DFT results

La2O2Te (I4/mmm) by hybrid DFT (HSE06) => theoretical lowest direct bandgap 3.08 eV, theoretical SOC-corrected band gap 2.61 eV
Na2HgS2O8 (C2/c) by hybrid DFT (HSE06) => theoretical lowest direct bandgap 4.72 eV, theoretical SOC-corrected band gap 4.21 eV, theoretical smallest direct gap including spin–orbit coupling (SOC) 4.71 eV
ordered Ga1.5Al0.5O3 (R-3) by hybrid DFT (HSE06) => theoretical lowest direct bandgap 5.45 eV, ρ 5.91 g/cm3, E_compound − E_competing phases 29 meV per atom; vs lab value: Ga1.5Al0.5O3 (alloy, monoclinic beta, C2/m): band gap 5.15 eV (film, XPS energy loss onset)
UYTl2Se4 (P2/m) by hybrid DFT (HSE06) => theoretical lowest direct bandgap 1.01 eV
CuLiNaF4 (Imma) by hybrid DFT (HSE06) => theoretical lowest direct bandgap 4.18 eV
Pm2O2(CO3) (Cmcm) by hybrid DFT (HSE06) (remark: 4f levels left out) => theoretical lowest direct bandgap 5.63 eV
magnesium tetraboride (Pnma) by hybrid DFT (HSE06) => theoretical lowest direct bandgap 1.09 eV
CaAl2Si2-type Mg2BaAs2 by hybrid DFT (HSE06) => theoretical lowest direct bandgap 2.21 eV, theoretical SOC-corrected band gap 1.57 eV
WBrCl3 (P-1) by hybrid DFT (HSE06) => theoretical lowest direct bandgap 1.18 eV
CaAl3NO2F12 (Cmcm) by hybrid DFT (HSE06) => theoretical lowest direct bandgap 5.65 eV
PuIn2LaTe4 (P2/m) by hybrid DFT (HSE06) => theoretical lowest direct bandgap 0.66 eV
manganese tungstate (P2/c) by hybrid DFT (HSE06) => theoretical lowest direct bandgap 3.47 eV, theoretical SOC-corrected band gap 3.33 eV
orthorhombic palladium disulfide, on the r2SCAN structure by DD-RSH-CAM with spin-orbit coupling => theoretical lowest direct bandgap 2.09 eV
Ag2CeCaBr8 (P2/m) by r2SCAN+rVV10 => theoretical lowest direct bandgap 0.31 eV
RuCoBi2O8 (Cmmm) by hybrid DFT (HSE06) => theoretical lowest direct bandgap 0.99 eV
GaCuGeS4 (I-4) by hybrid DFT (HSE06) => theoretical lowest direct bandgap 2.76 eV